Task: estimate the r2SCAN+rVV10 result for BaMgAs2O7 (space group P21/c).
Answer: ħω_ph at 90% of cumulative ionic screening 116 meV

Experimentally, Sr4Ti3O10 (I4/mmm) has a band gap of 3.39 eV (film, 49.3 nm, in the basal plane, ellipsometry and reflectivity).
Q: What does PBE+U give for a nitrogen-for-oxygen substitution (N_O) (site 1 of 4) in Sr4Ti3O10 (space group I4/mmm, tetragonal) (5% N) (remark: doubtful)?
A: The calculated widest band gap in the vicinity of the Fermi level is 1.281 eV.

Q: What does r2SCAN give for InVNAs (space group R3m, rhombohedral) (remark: doubtful)?
A: The formation energy from the elements is -0.23 eV/atom.

Q: What does PBEsol give for Ge2ZrSnO6 (space group R3m) (at 3 GPa)?
A: The mean atomic volume is 13.6 Å^3/atom.

Q: What does PBE give for SiGeO4 (space group Cmmm)?
A: The effective mass of electrons is 0.34 m₀.

Q: What does PBEsol give for LiAg (space group P4/nmm) (4 + 4 superlattice)?
A: The calculated band-gap energy is 0.00 eV.

Task: estimate the WC result for Nb3Os (space group Pm-3n, cubic) (on the lattice of Mo3Os).
Answer: D(E) averaged from about 0.2 eV below to about 0.2 eV above E_F 0.621 states/eV per atom

Task: estimate the PBE result for Ni10Cu3Al7 (space group R-3m).
Answer: bulk modulus B_0 163 GPa

Q: What does HSEsol give for SrCa2P2 (space group P-3m1, trigonal)?
A: The calculated direct gap E_g^dir is 2.67 eV, the ρ is 2.74 g/cm^3 and the decomposition energy (negative if stable) is -34 meV atom⁻¹.

Q: What does r2SCAN give for a (0001) film of cerium(III) oxide (about 12 Å thick, with Se for the outermost O)?
A: The work function is 5.69 eV.

Q: What does PBE give for NaGd2O2F3 (space group R3m, rhombohedral)?
A: The mean atomic volume is 14.6 Å^3/atom.

Q: What does PBEsol, quasi-harmonic to first order give for Li2LaSe2I (space group P-3m1, trigonal)?
A: The α_L (directional mean, 300 K, PBEsol) is 32.9 10⁻⁶/K, the mode-averaged Grüneisen parameter at 300 K calculated with the PBEsol functional is 1.97 and the PBEsol thermal pressure coefficient at 300 K is 3.08 MPa/K.

Q: What does r2SCAN+rVV10 give for Pt3BrCl5 (space group P21, monoclinic)?
A: The ρ is 6.66 g/cm^3 and the cohesive energy is 3.43 eV/atom.

Task: estimate the r2SCAN+U result for CoWCl5 (space group Cmme, orthorhombic).
Answer: max. atomic moment 2.58 Bohr magnetons and saturation magnetisation μ_0M_s 0.00 T

Task: estimate the r2SCAN+U result for Li3FeCr3O8 (space group C2/m, monoclinic) (remark: the magnetic order is undecided).
Answer: magnetization M 0.00 μB/atom

Q: What does r2SCAN+rVV10 give for K2Ti(BO3)2 (space group P-3m1, trigonal)?
A: The formation energy from the elements is -2.71 eV/atom.

Task: estimate the the RPA on formation and cohesion (on PBEsol's orbitals) result for cesium periodate (space group I41/a, tetragonal).
Answer: E_coh (RPA) 2.65 eV/atom

Experimentally, SrSi2 (I41/amd) has a formation enthalpy of -120.9 kJ/mol (298 K, Knudsen effusion mass spectrometry and weight loss).
Task: estimate the r2SCAN result for SrSi2 (space group P4332).
Answer: formation energy from the elements -0.42 eV/atom

Q: What does PBEsol+D3 give for cubic cesium cadmium chloride (remark: doubtful)?
A: The harmonic mean of the directional hole effective masses is 0.549 m₀.

Q: What does r2SCAN give for EuCr2As2 (space group I4/mmm, tetragonal)?
A: The max. atomic moment is 6.81 Bohr magnetons, the saturation magnetisation μ_0M_s is 0.00 T, the magnitude of the spin polarisation of the Fermi-level density of states is 0.0 % and the min(E_non-FM) − E_FM is -181 meV per magnetic atom.

Task: estimate the SevenNet-l3i5 (machine-learned potential) result for Fe3AuNi8 (space group Pmmm, orthorhombic).
Answer: bulk modulus B_0 191 GPa

Task: estimate the r2SCAN+U result for CeAlF6 (space group R-3, rhombohedral) (remark: the magnetic order is undecided).
Answer: max. atomic moment 0.94 Bohr magnetons, saturation magnetisation μ_0M_s 0.10 T and min(E_non-FM) − E_FM 0.0 meV per magnetic atom

Q: What does r2SCAN give for OsRhAl2 (space group I4/mmm)?
A: The ρ is 10.82 g/cm^3, the decomposition energy (negative if stable) is 5 meV atom⁻¹, the cohesive energy is 6.02 eV/atom and the total DOS at the Fermi energy is 0.30 per eV per atom.

Task: estimate the HSE06 result for strontium hexafluorosilicate (space group R-3m, rhombohedral).
Answer: calculated band-gap energy 10.07 eV